Computed values

hybrid DFT (HSE06) gives Cu4Cd2SiGeS8 (space group #6) a mean nearest-neighbour (NN) distance of silicon for a coordination number of 4 of 2.143 Å and a mean nearest-neighbour (NN) distance of germanium for a coordination number of 4 of 2.231 Å. r2SCAN+rVV10 with HSE06 band edges predicts that the Fm-3m CaSe (100)/Fm-3m Na2O (110) heterointerface has a valence band step from Na2O to CaSe of 1.16 eV and a conduction band step from Na2O to CaSe of 0.419 eV. r2SCAN+rVV10 predicts that Rb3MgPa3S8 (space group R-3m) has a worst-axis ρ0λ of 634 ×10⁻¹⁶ Ω m² and a degree of spin polarization of the current of 100 %. DFT (r2SCAN) predicts that Ba2YBiO6 (space group C2/m) has a hole effective mass along the c axis of 2.5 m_e, a hole effective mass along b of 2.6 m_e and a hole effective mass perpendicular to the bc plane of 3.2 m_e. DFT (PBEsol) gives LuTaN2O (space group Fmmm) a heat of formation of -1.92 eV atom⁻¹. DFT (r2SCAN) predicts that YAcNpO6 (space group #163) has an electron effective mass mn* (density of states) of 20 m_e, an electron effective density of states (Nc) at 300 K of 2.2e+21 cm⁻³, a gap to the next-higher conduction band in the same spin channel of 0.00 eV, a separation between the spin-up and spin-down conduction band minima of 0.08 eV, a hole DOS effective mass of 23 m_e and an effective DOS Nv (T = 300 K) of 2.7e+21 cm⁻³. HSE06+D3 gives OF2 (space group #141) (at 1 GPa) a calculated minimum vertical band gap of 6.018 eV. r2SCAN, averaged at 300 K, over all directions predicts that TlBS2 (space group #166) has an avg. mh* of 2.44 m_e. r2SCAN shifted to the HSE06 gap predicts that AgAuV2S4 (space group P-3m1) has a calculated offset of the absorption onset above the band gap of 0.01 eV, a lowest photon energy with direct absorption coefficient α_dir ≥ 10 μm⁻¹ of 0.93 eV, a coefficient of direct absorption for 589 nm light of 35 per μm and an ideal solar conversion efficiency of a 0.5 micron thick PV cell without phonon-assisted absorption of 2.6 %. DFT (r2SCAN) gives AuCu3-type PuPb3 an unscreened Drude ħω_p of 3.92 eV, a lowest plasmon energy ħω_pl of 12.56 eV, a −ε′/ε″ (633 nm) of 0.72, a solar absorptivity of the opaque material of 28 %, a visible light transmission (VLT) through a 10 nm film of 16 % and an average interband dielectric loss factor ε″ over the 800–2500 nm band of 65. DFT (r2SCAN) gives Ba4Au3In (space group #25) a volume per atom of 35.4 A^3/atom. DFT (PBE) predicts that Ba3Ho2P4S16 (space group #60) has a heat of formation of -1.19 eV atom⁻¹. r2SCAN+rVV10 gives bilayer VNi2Te2 a normal stiffness per unit area of 57.4 GPa/nm, a shear stiffness per unit area of 17.0 GPa/nm and an interlayer gap between outermost atomic planes of 3.39 Å. r2SCAN+U predicts that InWO4 (space group #65) has a r.m.s. amplitude of vibration of indium parallel to the a axis at 298 K of 0.068 Å, an rms displacement of In along the b axis at 298 K of 0.060 Å, an rms displacement of In along c at 298 K of 0.056 Å, a r.m.s. amplitude of vibration of tungsten parallel to the a axis at 298 K of 0.053 Å, an rms displacement of W along the b axis at 298 K of 0.058 Å and an rms displacement of W along c at 298 K of 0.055 Å. r2SCAN+U gives Mn3Fe2Ge3O12 (space group #230) a total magnetic moment per atom of 0.25 μB/atom. DFT (r2SCAN) predicts that the (100) surface of Nb9Ni4Ge (space group #140) (Nb termination above Nb and 2 Ni) has a work function φ of 3.31 eV. DFT (LDA) gives Rb2Au2SeS (space group #38) (remark: doubtful: it includes the strain energy of another functional's geometry) a mixing enthalpy with respect to Cmcm RbAuS and Cmcm RbAuSe of 2.025 meV atom⁻¹. DFT (r2SCAN) gives LaIrPF (space group #129) a solar absorptivity of the opaque material of 59 %, a visible light transmission (VLT) through a 10 nm film of 31 %, a width of the hyperbolic region of 0.00 eV and an average interband dielectric loss factor ε″ over the 800–2500 nm band of 12. DFT (r2SCAN) gives Sc5CoNi2In2 (space group #127) a per-atom electron population of the occupied Sc(3d) states of 1.9, a centroid of the occupied Sc 3d PDOS (EF = 0) of -1.86 eV, a per-atom electron population of the occupied Co(3d) states of 7.9, a centroid of the occupied Co 3d PDOS (EF = 0) of -1.98 eV, a per-atom electron population of the occupied Ni(3d) states of 8.9 and a centroid of the occupied Ni 3d PDOS (EF = 0) of -2.30 eV. DFT (r2SCAN) predicts that Pb5Se4Te (space group #166) (+2% biaxial strain in the (0001) plane, other dimensions held) has a softest optical mode frequency at q = 0 (negative if unstable) of -39.34 cm^-1. r2SCAN+rVV10 predicts that C16H16O3 (space group #2) has an electron effective mass mn* (density of states) of 12 m_e, an electron effective density of states (Nc) at 300 K of 1e+21 cm⁻³, an energy distance from the lowest conduction band to the next of 0.00 eV, a mh of 17 m_e, a hole DOS effective mass of 12 m_e and an effective DOS Nv (T = 300 K) of 1e+21 cm⁻³. r2SCAN with spin–orbit coupling predicts that electron carriers in B1 CaPo (remark: The undoped crystal's own electrons and holes change the coefficient by 10 μV/K or more up to 10¹⁸ per cm³ at 900 K, and the second set's often at heavier doping and lower temperature too. Those values hang on the gap, and on giving electrons and holes the same relaxation time. r2SCAN usually makes a gap too narrow. HSE06 gives these bands a gap of 1.21 eV) has a S at carrier concentration 1e+18 cm⁻³ and T = 900 K of -595 uV/K, a S at carrier concentration 1e+19 cm⁻³ and T = 900 K of -433 uV/K, a S at carrier concentration 1e+20 cm⁻³ and T = 900 K of -241 uV/K and a S at carrier concentration 1e+21 cm⁻³ and T = 900 K of -86 uV/K. r2SCAN+DMFT at 600 K with a fixed double counting gives Ac4Fe4NiGe7 (space group #8) (double counting: fixed, bands: r2scan, kelvin: 600) a magnetic-ion share of the DMFT DOS at the gap edge where that share is smaller (0 if gapless or if a wide band sets the gap) of 0.00 %. hybrid DFT (HSE06) gives RaIn4Se7 (space group #31) a calculated lowest direct bandgap of 2.03 eV. DFT (r2SCAN) predicts that TiSe (space group P-6m2) has a bulk modulus K of 123 GPa. HSE06 with spin–orbit coupling predicts that electron carriers in PdSnS (space group #29) has a maximum S²σ/τ at 300 K of 9.9 ×10¹⁰ W/(m K² s), a maximum S²σ/τ at 600 K of 32 ×10¹⁰ W/(m K² s) and a maximum S²σ/τ at 900 K of 56 ×10¹⁰ W/(m K² s). DFT (r2SCAN) gives CaSO4 (space group #181) (remark: without LO-TO splitting) a highest-frequency Γ mode without LO–TO splitting of 1172 cm^-1. Experimentally, CaSO4 (Cmcm) has a highest zone-centre phonon of 1160 cm⁻¹ (Raman). r2SCAN+rVV10 shifted to the HSE06 gap gives RbSnAs (space group #156) a long-wavelength index of refraction of 3.07, an ε_inf of 9.43, an index of refraction at 589 nm of 3.54, a zero-frequency electronic birefringence Δn(0) of 0.285, an optical anisotropy Δn (589 nm) of 1.065 and a lowest photon energy with direct absorption coefficient α_dir ≥ 1 μm⁻¹ of 0.90 eV. DFT (r2SCAN) predicts that Sm3IrO7 (space group Pm) has a CBM effective mass of 4.40 m_e. r2SCAN+U gives BiCr3(BO3)4 (space group #155) (at 600 K) a lattice thermal conductivity of 4.6 W/mK, an isotopically pure lattice thermal conductivity of 4.6 W/mK, a polycrystalline lattice thermal conductivity (100 nm grain size) of 3.8 W/mK, a lattice thermal diffusivity of 1.3 mm²/s, a volumetric heat capacity at constant volume of 3.54 MJ/(m³ K) and an anharmonic phonon linewidth as a percentage of phonon frequency (weighted by heat capacity) of 2.3. r2SCAN+rVV10 predicts that amorphous Ge30As5Se65 (remark: a learned potential made the glass) has an average BEC of As of 1.37 e, an average BEC of Ge of 2.35 e and an average BEC of Se of -1.20 e. r2SCAN-L predicts that NbB2 (space group #194) has a heat of formation of -0.64 eV atom⁻¹. As measured, NbB2 (P6/mmm) has a formation enthalpy of -251 kJ/mol.